DFT results

Electrons in SrAlSi5O2N7 (P1) was studied in r2SCAN with spin–orbit coupling, where its S at carrier concentration 1e+18 cm⁻³ and T = 300 K equals -396 uV/K, its S at carrier concentration 1e+19 cm⁻³ and T = 300 K equals -206 uV/K and its S at carrier concentration 1e+20 cm⁻³ and T = 300 K equals -65 uV/K.
the Rh-Ag-Zn compound RhAg$_{4}$Zn$_{5}$ (P4/mmm) was studied in r2SCAN, where its 4d-projected electron count per Rh site in the occupied bands equals 8.8, its occupied Rh 4d band centre relative to E$_{F}$ equals -2.33 eV, its 4d-projected electron count per Ag site in the occupied bands equals 9.9, its occupied Ag 4d band centre relative to E$_{F}$ equals -5.40 eV, its 3d-projected electron count per Zn site in the occupied bands equals 10 and its occupied Zn 3d band centre relative to E$_{F}$ equals -7.66 eV.
TiVN (P21/c) was studied in r2SCAN, where its (ρλ)_max (worst transport axis) equals 25.8 ×10⁻¹⁶ Ω m².
K$_{3}$NdHo$_{2}$S$_{6}$ (potassium neodymium holmium sulfide) (C2/m) was studied in r2SCAN+rVV10, where its E$_{form}$ equals -2.2 eV/atom.
a-Se$_{0.6}$As$_{0.4}$ was studied in r2SCAN+rVV10 (remark: a learned potential made the glass), where its mean Z*_As equals 1.72 e and its mean Z*_Se equals -1.15 e.
malayaite (CaSnSiO$_{5}$) was studied in r2SCAN, where its static relative permittivity equals 18. Experiment gives it a static permittivity of 11.4 (polycrystal, microwave dielectric measurement).
Within r2SCAN, Sr2Pd4GaSi3 (P-4m2) is found to have a bulk modulus of 102 GPa.
The (0001) facet of Zr$_{2}$Fe$_{3}$Ge (zirconium iron germanide) (P6$_{3}$/mmc) (top layer a half layer of Ge, then Zr) was studied in r2SCAN, where its mean of the two principal surface stresses (tension positive) equals 3.2 N/m.
C$_{18}$H$_{14}$FNO$_{3}$S (P$\bar{1}$) was studied in HSE06, where its calculated minimum direct band gap equals 4.28 eV and its calculated energy gap including spin-orbit interaction equals 4.21 eV.
Within r2SCAN, Mo$_{12}$Ga$_{2}$AlSi (molybdenum gallium aluminum silicide) (Pmmm) is found to have an asymmetry parameter of the electric field gradient at Si of 0.49.
Within r2SCAN, the Ta-Tc compound Ta$_{2}$Tc (I4/mmm) is found to have a (ρλ)_max (worst transport axis) of 20.7 ×10⁻¹⁶ Ω m².
the In-Ga compound In$_{2}$Ga$_{7}$ (P$\bar{3}$1m) was studied in PBEsol (remark: doubtful), where its DOS near E$_{F}$ (about ±0.2 eV) equals 0.332 states/eV per atom.
Within r2SCAN, the Ca-Pd-Cu-Ga compound CaPdCuGa (R3m) is found to have an a-axis length of 4.307 angstrom, a lattice parameter c of 14.78 angstrom, a density of 5.870 g/cm3 and an avg. NN distance r$_{NN}$ of 2.601 angstrom.
Heusler TiFe2Sn (Fm-3m) (+5.4% shear strain between [001] and [110]) was studied in MACE-MPA-0 (machine-learned potential), where its strain energy per atom equals 13.24 meV per atom and its shear stress component equals 5.727 GPa.
Within r2SCAN with HSE06 band edges, a Ce substitutional on Mg in MgTa$_{2}$O$_{6}$ (magnesium ditantalate) (Pbcn) is found to have a luminescence band width at 300 K for capture of a hole by the defect with charge +1 of 0.71 eV.
Within r2SCAN+U, ZnV2O4 (Cm) is found to have an average Bader volume per Zn atom of 9.6 Å^3, an average Bader volume per V atom of 8.3 Å^3 and an average Bader volume per O atom of 12.2 Å^3.
Within r2SCAN+D3(BJ), a Sb substitutional on Ge (3-fold site) in Hf$_{2}$Ge$_{3}$SiN$_{8}$ (Cm) (sublattice concentration 1/6) is found to have a substitution energy E$_{sub}$ of 2.0 eV.
BiSc$_{3}$N$_{2}$ (bismuth scandium nitride) (P6$_{3}$/mmc) was studied in r2SCAN, where its bare Drude plasma energy equals 4.81 eV, its minimum unscreened ħω_p over polarizations equals 2.60 eV, its lowest plasmon excitation energy equals 6.46 eV, its −ε$_{1}$/ε$_{2}$ at 633 nm equals 0.44, its fraction of incident sunlight absorbed by an opaque specimen equals 41 % and its visible light transmission (VLT) through a 10 nm film equals 43 %.
TaNb2Ge6 (C222) was studied in PBEsol+DMFT, where its largest screened d-shell local moment in the paramagnetic phase equals 0.083 μ_B, its largest instantaneous d-shell moment m$_{inst}$ equals 1.727 μ_B and its mass enhancement m*/m equals 1.050.
LiBaGaAs$_{2}$ (lithium barium gallium arsenide) (C2/m) was studied in r2SCAN, where its energy above the convex hull equals 0.0 meV per atom, its cohesive energy equals 3.39 eV/atom and its density equals 5.00 g/cm3.
A Pb-site vacancy in Na$_{2}$PbI$_{4}$ (sodium lead iodide) (Cmmm) was studied in r2SCAN+rVV10 with HSE06 band edges, where its transition level ε(1-/2-) measured from the VBM equals 1.34 eV and its transition level ε(1-/2-) measured down from the CBM equals 2.23 eV.
Within PBEsol, Sr$_{2}$V$_{2}$O$_{7}$ (distrontium divanadate) (Cmcm) is found to have a volume per atom of 12 Å³/atom. Experimentally, Sr2V2O7 (P41) has a volume of 14.50 Å³/atom (diffraction).
YOs$_{4}$P$_{12}$ (yttrium osmium phosphide) (Im$\bar{3}$) was studied in r2SCAN, where its calculated energy gap including spin-orbit interaction equals 0.00 eV. Measurements on YOs4P12 (Im-3) find a band gap of 0 eV (filled skutterudite, a metal, no gap).
Within the study of doping limits (r2SCAN, against HSE06's band edges), rhombohedral Al4C3 (R-3m) is found to have a p-type doping limit relative to the valence band maximum of 0.09 eV, an n-type dopability limit below the conduction-band minimum (CBM) of -0.16 eV and a max(n-type doping limit below CBM, p-type doping limit above VBM) of 0.09 eV.